Calculated properties

Experimentally, MgO6Ta2 (P42/mnm) has a volume of 11.38 Å³/atom (diffraction). We ran r²SCAN+D3 on trirutile-type MgO₆Ta₂ and found that its mean atomic volume is 11.3 Å³ per atom.
In experiments on RbBe2F5 (phase not stated), the refractive index is 1.332 (mean index). We ran r²SCAN shifted to the HSE06 gap on RbBe2F5 (space group C2) and found that its static refractive index n(0) is 1.35, its high-frequency dielectric constant is 1.83, its refractive index at a wavelength of 589 nm is 1.36, its Δn (long-wavelength limit) is 0.002, its birefringence at 589 nm is 0.002 and its Abbe number Vd is 130.
We ran WC on a sheet of CaCl₆Mn and found that its calculated widest DOS gap near the Fermi level EF is 1.814 eV and its calculated occupied-unoccupied gap is 1.814 eV.
We ran r2SCAN on Li₂O₆TeW (space group No. 14) (at 300 K) and found that its κL along a is 2.6 W m⁻¹ K⁻¹, its κph ∥ b is 1.8 W m⁻¹ K⁻¹ and its κ_lat (c axis) is 2.1 W m⁻¹ K⁻¹.